Simulation summary

We ran r2SCAN+rVV10 on PuSBr (Pmmn) and found that its net magnetization is 0.00 μ_B/atom.
We ran r²SCAN on Sr3Ga3N5 (P-1) (at 300 K) and found that its 3rd-order/2nd-order force ratio in percent for thermal displacements with classical statistics is 17, its percentage contribution of four-phonon processes to the scattering of heat-carrying phonons is 8 and its percentage of lattice thermal conductivity from wave-like tunnelling is 9.
When the 197Au Mössbauer spectrum of ScAuZn2 (F-43m) is calculated with r²SCAN, the Mössbauer quadrupole splitting of gold is 0.00 mm/s.
We ran r2SCAN+rVV10 on the 121Sb Mössbauer effect in Sr2Ge2Sb (P4/mbm, #127) and found that its isomer shift (IS) at the Sb site relative to InSb is -2.19 mm/s, its signed quadrupole coupling constant (QCC) of Sb is 16.11 mm/s, its electric field gradient Vzz at Sb is -36.7 ×10²¹ V/m² and its asymmetry parameter of the electric field gradient at Sb is 0.00.
When pyrite-type MgSe2 (Pa-3) (temperature: 900, bands: hse06, carriers: holes, doping: 19) is calculated with strained cells' levels (r2SCAN, without spin-orbit coupling), the hole deformation potential is 1.3 eV.
We ran r2SCAN+rVV10 with HSE06 band edges on interstitial antimony in GaSb (gallium antimonide) (Δμ at the growth limit of lowest defect ΔHf) and found that its formation energy at the VBM for charge state +1 is 3.32 eV, its formation energy at the VBM for charge state 0 is 3.46 eV, its formation energy at the VBM for charge state -1 is 4.17 eV, its formation energy at the VBM for charge state -2 is 5.35 eV and its formation energy at the VBM for charge state -3 is 6.51 eV.
We ran r²SCAN on a neutral Sn vacancy in Mg4Ag3Sn (R-3m) (32-atom cell) and found that its average outward movement of the atoms coordinating the defect site is -0.108 angstrom and its maximum host-atom displacement Δr_max is 0.221 angstrom.
We ran r2SCAN+rVV10 on 2H-molybdenum disulfide (absolute temperature 300 K) and found that its κL,a is 98 W/(m·K), its lattice thermal conductivity along [010] is 98 W/(m·K) and its κ_lat (c axis) is 2.2 W/(m·K). In experiments on it, the thermal conductivity is 80 W/(m K) (in the basal plane, 295 K, time-domain thermoreflectance) and the thermal conductivity is 4.75 W/(m K) (along c, 295 K, time-domain thermoreflectance).
We ran r2SCAN+rVV10 on Cs3AsTe3 (P21/m, #11) and found that its mass per unit volume is 4.68 g/cc, its energy above the lowest-energy combination of other phases is -3 meV/atom and its E_coh per atom is 2.80 eV/atom.
We ran r²SCAN on Na3ScF6 (P21/c) and found that its stiffness coefficient c46 is -0.1 GPa.
When K2SmPuTe4 (P2/m) is calculated with r2SCAN+rVV10, the dNN(Pu–Te) is 3.15 angstrom, the dNN(Sm–Te) is 3.15 angstrom and the dNN(K–Te) is 3.49 angstrom.
When ScCr2VO6 (R3) is calculated with r2SCAN+U, the electron effective mass in the ab plane is 6.8 mₑ and the me* along c is 27 mₑ.
We ran HSE06 + SOC on the Ge/In0.0625Al0.9375As0.6875P0.3125 heterojunction, coherently strained to (110)-oriented GaAs (remark: this method failed a lab check: barrier for electrons) and found that its conduction band lineup (second layer measured from the first layer) is -0.014 eV.
We ran r²SCAN on Ta2O5 (tantalum pentoxide) (Cmcm, #63) (absolute temperature 300 K) and found that its 3rd-order/2nd-order force ratio in percent for thermal displacements with classical statistics is 14, its percentage contribution of four-phonon processes to the scattering of heat-carrying phonons is 15 and its percentage of lattice thermal conductivity from wave-like tunnelling is 4.
When Cs3MnF5 (I4/mcm, #140) is calculated with r2SCAN+U, the electric field gradient Vzz at Mn is -1.62 ×10²¹ V/m², the asymmetry parameter of the electric field gradient at Mn is 0.00, the magnitude of e²qQ/h at the Mn site is 12.9 MHz and the maximum manganese nuclear quadrupole resonance (NQR) frequency is 3.87 MHz.
We ran HSE06 on wolframite nickel tungstate and found that its volume per atom is 10.7 Å³/atom. Experimentally, it has a volume of 10.65 Å³/atom (diffraction).
We ran r2SCAN+rVV10 on amorphous (SiO2)0.884(Al2O3)0.053(MgO)0.063 (remark: a learned potential made the glass; this method failed its lab check; its conductivities tend to be low) and found that its thermal conductivity at 100 K from Allen-Feldman theory is 0.473 W/(m·K), its thermal conductivity at 150 K from Allen-Feldman theory is 0.660 W/(m·K), its thermal conductivity at 200 K from Allen-Feldman theory is 0.789 W/(m·K), its thermal conductivity at 250 K from Allen-Feldman theory is 0.883 W/(m·K), its thermal conductivity at 400 K from Allen-Feldman theory is 1.05 W/(m·K) and its thermal conductivity at 500 K from Allen-Feldman theory is 1.11 W/(m·K).
We ran r²SCAN on FeCo4Pd8 (C2/m, #12) (under an applied pressure of 8 GPa) (remark: doubtful: the average over energy may be far from the value at the Fermi level itself, and can even change the other way) and found that its electronic density of states near the Fermi level (within about 0.4 eV) is 0.705 states/eV per atom.
When Cs3Ba2PaS6 (C2/m, #12) is calculated with r2SCAN+rVV10 shifted to the HSE06 gap, the long-wavelength limit of the optical refractive index n∞ is 2.06, the ε_inf is 4.23, the refractive index at 589 nm is 2.14, the optical anisotropy Δn in the long-wavelength limit is 0.036, the refractive-index anisotropy at 589 nm is 0.044 and the νd is 15.
We ran r2SCAN+rVV10 on K6Te2Se (Immm, #71) and found that its distance to the convex hull is 6 meV/atom, its E_coh per atom is 2.70 eV/atom, its mass per unit volume is 2.50 g/cc and its formation enthalpy with spin-orbit coupling is -1.225 eV/atom.
We ran r2SCAN shifted to the HSE06 gap on Na2CdRhF8 (Cmmm) and found that its theoretical excess of the optical onset over the energy gap is 0.37 eV, its photon energy at which the direct absorption coefficient reaches 10 μm⁻¹ is 4.94 eV, its α at 589 nm (direct transitions only) is 0.00 per μm and its η_max of an ideal 0.5 μm thick solar cell (direct transitions only) is 5.7 %.
We ran HSE06 on Ba2MnNbO6 (I4/mmm, #139) and found that its theoretical band-gap energy is 2.46 eV.
When CmHPo (P-6m2, #187) is calculated with r²SCAN, the distance to the convex hull is 0.0 meV/atom, the E_coh per atom is 3.81 eV/atom, the mass per unit volume is 11.52 g/cc, the total magnetic moment is 0.00 μB per formula unit and the formation enthalpy with spin-orbit coupling is -0.962 eV/atom.
We ran r²SCAN on MnFeRu4Ga2 (P4/mmm, #123) and found that its N_3d(EF) of Mn in states/(eV·Mn atom) is 0.41, its N_3d(EF) of Fe in states/(eV·Fe atom) is 0.29, its N_4d(EF) of Ru in states/(eV·Ru atom) is 0.83, its N_4s(EF) of Ga in states/(eV·Ga atom) is 0.019 and its N_4p(EF) of Ga in states/(eV·Ga atom) is 0.082.
We ran MACE-MPA-0+D3(BJ) (machine-learned potential) on Sn2ZnO3 (Pmn21, #31) and found that its bulk elastic modulus is 23 GPa.
When BaCa2(CO3)2F2(110) (Cmcm, #63) (a half-occupied layer of Ba termination above 2 O, from the bulk band edges) is calculated with HSE06, the surface ionization potential is 6.31 eV.
We ran r2SCAN+rVV10 on Sb2Te3 (antimony telluride) (C2/m, #12) and found that its bulk elastic modulus is 26 GPa. When Sb2Te3 (alpha, rhombohedral, R-3m) is measured, the bulk modulus is 36.1 GPa (powder, equation of state from earlier experiments).
When ordered Cd0.25Hg0.75Se0.5Te0.5(11-20) (R3m, #160) (8.9 Å thick) is calculated with MACE-MPA-0 (machine-learned potential), the surface energy is 0.11 J m-2.
When C6H10HgO2 (P21/c, #14) is calculated with r2SCAN+rVV10, the distance to the convex hull is 182 meV/atom, the E_coh per atom is 4.26 eV/atom, the mass per unit volume is 2.93 g/cc and the formation enthalpy with spin-orbit coupling is -0.258 eV/atom.
When Sr3MnAs3 (Pnma, #62) is calculated with r2SCAN+rVV10, the Sr a-axis RMS displacement at 298 K is 0.110 angstrom, the Sr rms displacement from equilibrium along b, ⟨u_b²⟩^(1/2), at 298 K is 0.106 angstrom, the rms thermal displacement of Sr atoms parallel to c at 298 K is 0.107 angstrom, the Mn a-axis RMS displacement at 298 K is 0.104 angstrom, the Mn rms displacement from equilibrium along b, ⟨u_b²⟩^(1/2), at 298 K is 0.095 angstrom and the rms thermal displacement of Mn atoms parallel to c at 298 K is 0.101 angstrom.
We ran HSE06 on ordered In0.5Ga0.25Al0.25Sb (Amm2, #38) and found that its volume per atom is 32.0 Å³/atom.
We ran PBEsol0 on chalcopyrite magnesium silicon nitride (uniaxial strain ε = +3% along [110]) and found that its theoretical band-gap energy is 5.46 eV. Experimentally, unstrained MgSiN2 (wurtzite-type superstructure, orthorhombic, Pna21) has a band gap of 5.6 eV (powder, X-ray absorption and emission spectroscopy).